Within r2SCAN, Sn6S2PoTe3 (space group C2/m) (under uniaxial strain of +1.5% in the [010] direction) is found to have an atomic volume of 30.5 Å³ per atom.
Within PBEsol, Al6C3N2 (space group R-3m) is found to have an atomic volume of 11.2 Å³ per atom. In the lab, it shows a volume of 11.08 Å³/atom (diffraction).
Within r2SCAN, ScInAl2N4 (space group C2/m) (-1% biaxial strain in the (001) plane) is found to have an atomic volume of 10.0 Å³ per atom.
Within rMS-RPBEl, HfZrPt12In2 (space group I4/mmm) is found to have an atomic volume of 15.9 Å³ per atom.
ZnGeP (space group C2/m) was studied in r2SCAN, where its atomic volume equals 19.5 Å³ per atom.
Within LDA, demicheleite-(I) (BiSI) is found to have an atomic volume of 28.5 Å³ per atom. Measurements on BiSI (Pnma) find a volume of 29.62 Å³/atom (diffraction).
InGaAlBSb4 (space group I-4) was studied in r2SCAN, where its atomic volume equals 27.3 Å³ per atom.
Within PET-OMat-S (machine-learned potential), RuCuAl3 (space group I4mm) is found to have an atomic volume of 13.8 Å³ per atom.
Within PET-OMAD-S (machine-learned potential), MoIr5Al4 (space group P4/mmm) is found to have an atomic volume of 13.6 Å³ per atom.
Within r2SCAN+rVV10, PdTcBr6 (space group C2/m) is found to have an atomic volume of 29.1 Å³ per atom.
CsNaMg2AsP (space group Imm2) was studied in PBEsol+D3(BJ), where its atomic volume equals 25.6 Å³ per atom.
Within PET-OMAD-S (machine-learned potential), HfNbRuZn (space group I4/mmm) is found to have an atomic volume of 16.3 Å³ per atom.
Within r2SCAN, NiIn4 (space group Im-3m) is found to have an atomic volume of 22.8 Å³ per atom.
Ti2Nb5B (space group Cmcm) was studied in r2SCAN, where its atomic volume equals 16.1 Å³ per atom.
W2P3 (space group P-6m2) was studied in r2SCAN, where its atomic volume equals 15.7 Å³ per atom.
Within r2SCAN+rVV10, CsFe4HC13O13 (space group Cc) is found to have an atomic volume of 15.0 Å³ per atom.
Within r2SCAN+rVV10, K2NaSnAs2 (space group Ibam) is found to have an atomic volume of 29.7 Å³ per atom.
N (space group P63/mmc) was studied in r2SCAN+D3(BJ) (remark: doubtful: two programs disagree under rev-vdW-DF2), where its atomic volume equals 20.1 Å³ per atom.
Within r2SCAN, SnO2 (space group C2/m) is found to have an atomic volume of 12.5 Å³ per atom. As measured, SnO2 (P42/mnm) has a volume of 11.92 Å³/atom (diffraction).
Within rev-vdW-DF2, WTa3S8 (space group P-6m2) is found to have an atomic volume of 19.1 Å³ per atom.
C14H15BrO3 (space group P21) was studied in r2SCAN+rVV10, where its atomic volume equals 9.5 Å³ per atom.
Within r2SCAN+U, Na2CaNpO4 (space group P2/m) is found to have an atomic volume of 14.2 Å³ per atom.
A random alloy of Sc0.233Mg0.767Se (space group Fm-3m) was studied in r2SCAN, where its atomic volume equals 20.6 Å³ per atom.
Within r2SCAN+U, Ba2CaAg2CuF14 (space group C2/c) is found to have an atomic volume of 14.2 Å³ per atom.